When Au hopping between interstitial positions in gallium phosphide (GaP) (zinc-blende, charge state +1) is calculated with CCSD(T) embedded in RPA+ (remark: In earlier runs, with structures that HSE06 relaxed itself, its barrier was 0.37 eV, so r2SCAN's may not suit this or the later methods), the energy barrier for migration in three dimensions is 0.50 eV. We ran HISS on HgSnS2 (space group No. 166) and found that its average volume per atom is 22.3 Å³/atom. When Sc4CCl6 (space group No. 55) is calculated with DFT-r2SCAN, the plasma frequency ωp is 1.89 eV, the rms band velocity at the Fermi level is 3.00 ×10⁵ m/s, the bulk resistivity × electron mean free path is 43.4 ×10⁻¹⁶ Ω m², the minimum plasma energy ħω_p is 0.77 eV, the largest principal plasma frequency is 3.09 eV and the resistivity scaling figure of merit ρλ for the best axis is 17.2 ×10⁻¹⁶ Ω m². When C13H11Br2NO3S2 (space group No. 2) is calculated with r2SCAN+rVV10, the C 2p orbital occupancy per atom is 2.6, the centre of gravity of the occupied C 2p states with respect to the top of the valence band is -5.46 eV, the H 1s orbital occupancy per atom is 0.6, the centre of gravity of the occupied H 1s states with respect to the top of the valence band is -5.82 eV, the O 2p orbital occupancy per atom is 4.6 and the centre of gravity of the occupied O 2p states with respect to the top of the valence band is -4.43 eV. When Ba2La2Mn4O11 (space group No. 65) is calculated with r2SCAN+U, the F_vib(50 K) is 55 meV per atom, the F_vib(100 K) is 53 meV per atom, the F_vib(200 K) is 42 meV per atom, the F_vib(298 K) is 23 meV per atom, the F_vib(600 K) is -74 meV per atom and the F_vib(1000 K) is -260 meV per atom. We ran DFT-HSE06 on Sr2AlSbTe5 (space group No. 36) and found that its computed band-gap energy is 1.48 eV. When NbGe (space group No. 63) is calculated with DFT-r2SCAN, the Nb 4d orbital occupancy per atom is 4.3, the occupied Nb 4d band centre relative to EF is -1.82 eV, the Ge 4s orbital occupancy per atom is 1.3, the occupied Ge 4s band centre relative to EF is -8.37 eV, the Ge 4p orbital occupancy per atom is 2.7 and the occupied Ge 4p band centre relative to EF is -2.61 eV. We ran DFT-r2SCAN on ScZr2 (space group No. 63) and found that its plasma frequency along the a axis is 3.1 eV, its Drude plasma frequency along b is 3.1 eV and its ħω_p,c is 3.0 eV. When Y3InTe6 (space group No. 36) is calculated with DFT-HSE06, the computed smallest valence-to-conduction band separation at the same k-point is 1.62 eV. When Zr8Rh3Cu (space group No. 123) is calculated with DFT-r2SCAN, the average volume per atom is 19.3 Å³/atom. When NiZn2Si2 (space group No. 12) is calculated with DFT-r2SCAN, the partial DOS of Ni 3d states at EF per eV and Ni atom is 0.28, the partial DOS of Zn 3d states at EF per eV and Zn atom is 0.011 and the partial DOS of Si 3p states at EF per eV and Si atom is 0.23. When Nb2Pd4Pt (space group No. 12) is calculated with DFT-r2SCAN, the bulk modulus K is 221 GPa. When gaspéite (nickel carbonate) is calculated with r2SCAN+U, the avg. Bader charge (Ni) is 1.42 e, the avg. Bader charge (C) is 2.39 e and the avg. Bader charge (O) is -1.27 e. We ran a learned potential on a-Si25.4Sr6.6Y4.8O60N3.2 and found that its density is 3.129 g/cm³, its total atom concentration is 69.124 atoms/nm³ and its mean cation co-ordination number is 4.832. When Sc4Se2S (space group No. 65) is calculated with DFT-r2SCAN, the colour parameter L* is 78, the CIELAB a* is 0.00, the yellowness (b*) is 14 and the CIE 1976 a,b chroma is 14. When K2NiO2 (space group No. 139) is calculated with r2SCAN+U, the bulk modulus K is 34 GPa. When the 121Sb Mössbauer spectrum of Bi2SbTe3 (space group P-3m1) is calculated with r2SCAN+rVV10, the Sb Mössbauer isomer shift with respect to InSb is -6.21 mm/s and the (Vxx − Vyy)/Vzz at the Sb site is 0.00. We ran DFT-r2SCAN on CuMg(SO4)2 (space group No. 14) (at 600 kelvin) and found that its wavenumber below which modes carry 50% of the heat in a polycrystal with 100 nm grains is 70 cm^-1 and its wavenumber below which modes carry 90% of the heat in a polycrystal with 100 nm grains is 261 cm^-1. We ran DFT-r2SCAN on B13C2 (space group No. 166) and found that its (ρλ)_max (worst transport axis) is 23.6 ×10⁻¹⁶ Ω m². When Sr5Sn3 (space group I4/mcm) is calculated with DFT-r2SCAN, the rms vibrational amplitude of strontium in the c direction at 298 K is 0.148 Å, the rms displacement of Sr perpendicular to c at 298 K is 0.122 Å, the rms vibrational amplitude of tin in the c direction at 298 K is 0.127 Å and the rms displacement of Sn perpendicular to c at 298 K is 0.107 Å. When Ca2NAt (space group No. 166) is calculated with r2SCAN shifted to the HSE06 gap with spin–orbit coupling, the n(0) is 2.41, the electronic part of the relative permittivity (εel) is 5.79, the optical constant n at 589 nm is 2.60, the long-wavelength birefringence is 0.066, the Δn at 589 nm is 0.092 and the direct-transition absorption onset at α = 1 × 10⁴ cm⁻¹ is 2.68 eV. When the (01-12) surface of NaInS2 (space group R-3m) (ending in S over NaIn, from the bulk band edges) is calculated with DFT-HSE06, the surface ionisation energy is 7.21 eV. When V2Fe2Co (space group No. 63) is calculated with DFT-r2SCAN, the partial DOS of V 3d states at EF per eV and V atom is 1.30, the partial DOS of Fe 3d states at EF per eV and Fe atom is 0.53 and the partial DOS of Co 3d states at EF per eV and Co atom is 0.43. When BiMnVO5 (space group No. 2) (at 300 kelvin) is calculated with r2SCAN+U, the median mean free path of heat-carrying phonons is 40 nm, the median group speed of heat-conducting phonon modes is 2.2 km/s and the median heat-carrier lifetime is 17 ps. We ran DFT-r2SCAN on ThPtH (space group No. 11) and found that its principal component of the electric field gradient at the hydrogen site is 0.03 ×10²¹ V/m². When SrCu(CO3)2 (space group P-1) is calculated with r2SCAN+U, the on-site magnetic moment m_Cu is 0.74 μ_B. We ran revPBE on potassium tetracyanomercurate (K2Hg(CN)4) (space group No. 227) and found that its average volume per atom is 26.8 Å³/atom. As measured, it has a volume of 23.61 Å³/atom (diffraction). When CsAgB2Cl8 (space group No. 147) is calculated with r2SCAN+rVV10, the heat of formation is -1.32 eV atom⁻¹. When C4H6S3 (space group No. 14) is calculated with r2SCAN with spin–orbit coupling, the valence-band spin splitting is 0.00 meV, the valence-band spin-splitting strength αv is 0.00 eV Å, the SOC-induced conduction-band spin splitting is 0.00 meV and the spin-splitting parameter α of the conduction band is 0.00 eV Å. We ran BEEF-vdW on Ba6Bi3O2 (space group I4/mmm) and found that its average volume per atom is 38.2 Å³/atom. We ran DFT-r2SCAN on AgInGa2 (space group No. 12) and found that its bare conduction-electron plasma energy Ep is 8.12 eV, its minimum principal-axis bare plasma energy ħω_p,min is 7.34 eV, its lowest volume plasmon energy Ep is 11.99 eV, its −ε1/ε2 at 633 nm is 0.90, its solar absorptance of an opaque sample is 19 % and its luminous transmittance of a 10 nm thick film is 12 %. We ran DFT-r2SCAN on Ba2Ga7Ge (space group P-4m2) and found that its DOS at the Fermi level is 0.24 per eV per atom.